Simulation summary

BaMgOS (space group P63mc) by DD-RSH-CAM → theoretical lowest direct band-gap energy E$_{dir}$ 5.783 eV
BaCaBiF (space group P4/nmm) by BEEF-vdW → theoretical lowest direct band-gap energy E$_{dir}$ 1.177 eV
Rb$_{2}$TeO$_{2}$F$_{4}$(110) surface (space group C2/m), 20.7-Å-thick slab by r²SCAN → theoretical lowest direct band-gap energy E$_{dir}$ 3.897 eV
C$_{6}$Br$_{4}$O$_{6}$Ru$_{2}$ (space group C2/m), pressure: 4 GPa by PBE0 → theoretical lowest direct band-gap energy E$_{dir}$ 4.190 eV
BaLaS2F (space group P4/nmm) by HISS+SOC → theoretical lowest direct band-gap energy E$_{dir}$ 1.533 eV
YCuTe2 (space group P2/m) by GW (G0W0 from r2SCAN) → theoretical lowest direct band-gap energy E$_{dir}$ 1.235 eV
La2NP (space group P4/nmm), at 2 GPa by LAK → theoretical lowest direct band-gap energy E$_{dir}$ 0.274 eV
N (space group P21), at 1 GPa by B1WC → theoretical lowest direct band-gap energy E$_{dir}$ 8.941 eV [experiment: N2 (Pa-3): optical gap = 8.5 eV (film, 6 K, VUV absorption)]
wurtzite AlP (space group P63mc) by HSE06 → theoretical lowest direct band-gap energy E$_{dir}$ 3.306 eV [experiment: AlP (F-43m): smallest direct gap = 3.55 eV (300 K)]
Al$_{4}$GaInP$_{6}$ (space group #156), -2% biaxial strain in the (0001) plane by r²SCAN → theoretical lowest direct band-gap energy E$_{dir}$ 2.064 eV
AlSiS (space group R-3m) by PBE0 → theoretical lowest direct band-gap energy E$_{dir}$ 2.948 eV
AlPO$_{4}$ (space group I-4) by GW (G0W0 from LDA) → theoretical lowest direct band-gap energy E$_{dir}$ 9.034 eV
Ca$_{4}$HfPtO$_{8}$ (space group P2/m), -4.5% equibiaxial strain in (010), other strain components zero by LDA → theoretical lowest direct band-gap energy E$_{dir}$ 1.241 eV
SiSn (space group P3m1) by HSE06 → theoretical lowest direct band-gap energy E$_{dir}$ 1.042 eV
HgCdSSe (space group R3m) by HSE06 → theoretical lowest direct band-gap energy E$_{dir}$ 0.745 eV, reciprocal of the direction-averaged inverse hole effective mass 0.185 m_e
K$_{2}$CdSiSe$_{4}$ (space group I-42m) by PBE0 → theoretical lowest direct band-gap energy E$_{dir}$ 3.079 eV